First-principles data

At the PBEsol level, CaCdC2O6 [R-3] shows a stiffness matrix element C13 of 68.08 GPa, a stiffness matrix element C33 of 92.43 GPa, a stiffness matrix element C44 of 35.26 GPa, a Poisson's ratio (Hill) of 0.337, a longitudinal sound velocity v_l (polycrystalline) of 5.942 km/s and a polycrystalline transverse sound velocity of 2.944 km/s.

According to PBE, SnSi5 [I-4m2, No. 119] has a stiffness matrix element C13 of 49.76 GPa, a stiffness matrix element C33 of 128.0 GPa, a stiffness matrix element C44 of 60.38 GPa, a Poisson's ratio (Hill) of 0.227, a Vickers hardness H_V from an empirical formula of 7.644 GPa and a longitudinal sound velocity v_l (polycrystalline) of 6.741 km/s.

At the PBE+D3 level, tetragonal CsO2 [I4/mmm, No. 139] shows a stiffness matrix element C13 of 4.06 GPa, a stiffness matrix element C33 of 40.48 GPa, a stiffness matrix element C44 of 2.30 GPa and a Poisson's ratio (Hill) of 0.330.

According to PBEsol, V2CrFe [P4/mmm, No. 123] has a stiffness matrix element C13 of 132.6 GPa, a stiffness matrix element C33 of 463.1 GPa, a stiffness matrix element C44 of 66.50 GPa, a Poisson's ratio (Hill) of 0.325, a longitudinal sound velocity v_l (polycrystalline) of 7.075 km/s and a polycrystalline transverse sound velocity of 3.600 km/s.

At the PBEsol level, TaNbRu2 [P4/mmm, No. 123] shows a stiffness matrix element C13 of 198.3 GPa, a stiffness matrix element C33 of 352.9 GPa, a stiffness matrix element C44 of 80.24 GPa, a polarization-averaged intraband plasma energy of 5.765 eV, an ab-plane unscreened plasma frequency of 5.833 eV and a c-axis Drude plasma frequency of 5.626 eV.

According to LDA, Rh2CuAl [P4/mmm, No. 123] has a stiffness matrix element C13 of 195.3 GPa, a stiffness matrix element C33 of 312.9 GPa, a stiffness matrix element C44 of 139.0 GPa, a Poisson's ratio (Hill) of 0.326, a longitudinal sound velocity v_l (polycrystalline) of 6.036 km/s and a polycrystalline transverse sound velocity of 3.068 km/s.

According to PBEsol, hcp Ru [P63/mmc] has a stiffness matrix element C13 of 192.9 GPa, a stiffness matrix element C33 of 702.8 GPa, a stiffness matrix element C44 of 206.1 GPa, a Poisson's ratio (Hill) of 0.245, a longitudinal sound velocity v_l (polycrystalline) of 7.099 km/s and a polycrystalline transverse sound velocity of 4.126 km/s. As measured, it has a C13 of 168.2 GPa (hcp, single crystal, 298 K), a C33 of 624.2 GPa (hcp, single crystal, 298 K), a C44 of 181 GPa (hexagonal, single crystal, 298 K), a Poisson's ratio of 0.25 (hcp), a longitudinal speed of sound of 6530 m/s (hcp, 293 K) and a transverse speed of sound of 3.93 km/s (single crystal, 295 K).